Computed values

Task: estimate the r2SCAN with HSE06 band edges result for a hydrogen interstitial in MoFe2P12 in Pbcn, orthorhombic.
Answer: donor level (+1/0) above E_v 0.62 eV and donor level (+1/0) below E_c 0.02 eV

Task: estimate the r2SCAN result for La2Ga6Al in Amm2, orthorhombic.
Answer: first-step magnesium uptake by weight of starting material 1.5 %

Q: What does r2SCAN give for G-phase Sc6Ni16Ge7?
A: The DOS at E_F is 0.66 per eV per atom.

Task: estimate the r2SCAN result for BaSrGa2Ge2 in P63/mmc.
Answer: highest phonon energy ħω_max 30 meV

Q: What does r2SCAN+D3(BJ)-ATM give for C3H9ClSi in P21/m (at 2 GPa)?
A: The average volume per atom is 9.3 Å³ per atom.
In experiments on C3H9ClSi (P21/m) at ambient pressure, the volume is 11.72 Å³/atom (157 K, diffraction).

Task: estimate the r2SCAN+U+rVV10 result for HgMnCl6 in R-3m.
Answer: average volume per atom 35.1 Å³ per atom

Q: What does r2SCAN give for Ba3Ta6Si4O26 in P-62m, hexagonal?
A: The largest phonon frequency in the Brillouin zone is 1235 cm-1, the frequency of the highest longitudinal optical (LO) mode at the Γ point is 1234 cm-1, the ⟨ω_ph⟩ is 407 cm-1, the Debye temperature θ_D from the average phonon frequency is 780 K, the largest phonon band gap is 128 cm-1 and the zero-point vibrational energy is 75.6 meV/atom.

Q: What does PBEsol give for Pb2ZrTiO6 in P4mm, tetragonal?
A: The theoretical minimum direct band gap is 2.026 eV.